First-principles data

With MACE-MPA-0 (machine-learned potential), we obtain for Mn6SnZn [Pm] (at a pressure of 4 GPa) (remark: doubtful) a cell volume per atom of 12.7 Å³ per atom.
Calculations on CdO6Ta2 [C2/m] with DFT (PBEsol) yield a cell volume per atom of 13.3 Å³ per atom.
With MS0, we obtain for FeGe3La [I4mm] a cell volume per atom of 18.2 Å³ per atom. In the lab, it shows a volume of 19.01 Å³/atom (295 K, diffraction).
With r2SCAN meta-GGA, we obtain for thortveitite-type Ca2As2O7 [C2/m] a cell volume per atom of 14.4 Å³ per atom.
Calculations on V5Fe4Ru [P4/mmm] with r2SCAN meta-GGA yield a cell volume per atom of 12.7 Å³ per atom.
With r²SCAN+U+rVV10, we obtain for ClCrI2 [C2/m] a cell volume per atom of 31.4 Å³ per atom.
With HSE06 hybrid DFT, we obtain for GaLiMo2O8W [Cm] a cell volume per atom of 10.9 Å³ per atom.
With PET-OMAD-S (machine-learned potential), we obtain for C2NbW [Pmm2] (+1% [100] uniaxial strain) a cell volume per atom of 10.8 Å³ per atom.
Calculations on ErZnAsO [P4/nmm] with r²SCAN+rVV10 yield a cell volume per atom of 16.5 Å³ per atom.
Calculations on CeN [Fm-3m] with AM05 yield a cell volume per atom of 15.5 Å³ per atom. When it is measured, the volume is 15.73 Å³/atom (diffraction).
With r²SCAN+U+rVV10, we obtain for CoCsI4K [P21/m] a cell volume per atom of 42.2 Å³ per atom.
Calculations on Ag2O4SiZn [Pc] (-1% [001] uniaxial strain) with HSE06 hybrid DFT yield a cell volume per atom of 13.2 Å³ per atom. Experiment gives unstrained Ag2O4SiZn (Pc) a volume of 12.98 Å³/atom (diffraction).
With HSE06+D3, we obtain for F2Xe [I4/mmm] (spin polarization neglected) a cell volume per atom of 21.8 Å³ per atom.
Calculations on a randomly mixed alloy of Sc0.5Al0.5B2 [P6/mmm] with r2SCAN meta-GGA yield a cell volume per atom of 9.2 Å³ per atom.
With r2SCAN meta-GGA, we obtain for BaNi5Sn2 [Immm] a cell volume per atom of 17.4 Å³ per atom.
Calculations on CsRb2ReO4 [P-421m] with vdW-DF2 yield a cell volume per atom of 23.4 Å³ per atom.
With r2SCAN meta-GGA, we obtain for PtYZn4 [Cmcm] a cell volume per atom of 17.5 Å³ per atom.
Calculations on BaInPdZn [R3m] with r2SCAN meta-GGA yield a cell volume per atom of 26.9 Å³ per atom.
Calculations on AgAlS2 [Pna21] with PET-OMat-S (machine-learned potential) yield a cell volume per atom of 21.7 Å³ per atom. Experimentally, AgAlS2 (P3m1) has a volume of 18.14 Å³/atom (diffraction).
Calculations on AsC3Ti4 [C2/m] with PET-MAD-S 1.6 (machine-learned potential) yield a cell volume per atom of 11.8 Å³ per atom.
Calculations on Sr3Tl5 [Cmcm] with r2SCAN meta-GGA yield a cell volume per atom of 32.3 Å³ per atom.
Calculations on GaTa3 [Pm-3n] with rSCAN yield a cell volume per atom of 17.2 Å³ per atom.
With HSE06 hybrid DFT, we obtain for Nb3V2Cr [Cmmm] (+1.2% biaxial strain in the (001) plane) a cell volume per atom of 15.4 Å³ per atom.
With r2SCAN meta-GGA, we obtain for Au4MnZn3 [P4/mmm] a cell volume per atom of 15.8 Å³ per atom.
With r2SCAN meta-GGA, we obtain for Ta5ZnGe2 [I4/mcm] a cell volume per atom of 16.5 Å³ per atom.
With r²SCAN+rVV10, we obtain for C24H30N2O6 [P1] a cell volume per atom of 8.8 Å³ per atom.
With r2SCAN meta-GGA, we obtain for Sr2Pt7AlP3 [I-4m2] a cell volume per atom of 17.4 Å³ per atom.
With LAK, we obtain for RbLiGeF6 [P312] a cell volume per atom of 15.2 Å³ per atom.
Calculations on BrRbTe2Th [P21/m] with r²SCAN+rVV10 yield a cell volume per atom of 41.4 Å³ per atom.
With r2SCAN meta-GGA, we obtain for AlRh2Y [Fm-3m] a cell volume per atom of 16.5 Å³ per atom.
With r2SCAN meta-GGA, we obtain for Fe14MnSi7Ti6 [R-3] a cell volume per atom of 11.2 Å³ per atom.
Calculations on Hf3Se6TaTe2 [P2/m] with r²SCAN+D3(BJ) yield a cell volume per atom of 25.8 Å³ per atom.